DFT results

When YMgPt in Pnma, no. 62 is calculated with r2SCAN, the reflectivity at 450 nm is 51 %, the reflectivity at 550 nm is 60 %, the reflectivity at 633 nm is 61 % and the reflectivity at 650 nm is 61 %.

When CrCoGe in P63/mmc is calculated with PBEsol, the net magnetization is 0.72 μ_B/atom.

We ran r2SCAN+D3(BJ) on BaSrZrPdO₆ in F4̄3m, no. 216 and found that its ⟨ε∞⟩ is 6.064, its mean long-wavelength refractive index is 2.462 and its ne − no is 0.000.

We ran HSE06 with spin–orbit coupling on holes in rock-salt PbSe in Fm-3m and found that its thermopower S with 1e+18 carriers/cm³ at 300 K is 249 uV/K, its thermopower S with 1e+19 carriers/cm³ at 300 K is 115 uV/K and its thermopower S with 1e+20 carriers/cm³ at 300 K is 53 uV/K.

When Ga₂Se₂S in Imm2, no. 44 is calculated with r2SCAN+rVV10, the Ga-projected mean phonon frequency is 178 cm^-1, the Se-projected mean phonon frequency is 157 cm^-1 and the S-projected mean phonon frequency is 244 cm^-1.

When a (0 0 1)-oriented surface of BaPdSn in P2₁3, no. 198 (14.2 Å film) is calculated with PBEsol, the specific surface energy is 0.78 J m-2.

We ran HSE06 on KNb₃O₈ in P2₁/c, no. 14 and found that its computed Eg^dir is 4.60 eV, its computed energy gap including spin-orbit interaction is 4.56 eV, its D_calc is 4.60 g cm⁻³ and its ΔE vs. competing phases is 51 meV/atom. Measurements on KNb3O8 (Cmcm) find a band gap of 3.7 eV (powder).

When BiIn₂IrO₈ in Cmmm, no. 65 (at 300 K) is calculated with r2SCAN, the ω at 50% κph accumulation (100 nm grains) is 92 cm^-1 and the ω at 90% κph accumulation (100 nm grains) is 208 cm^-1.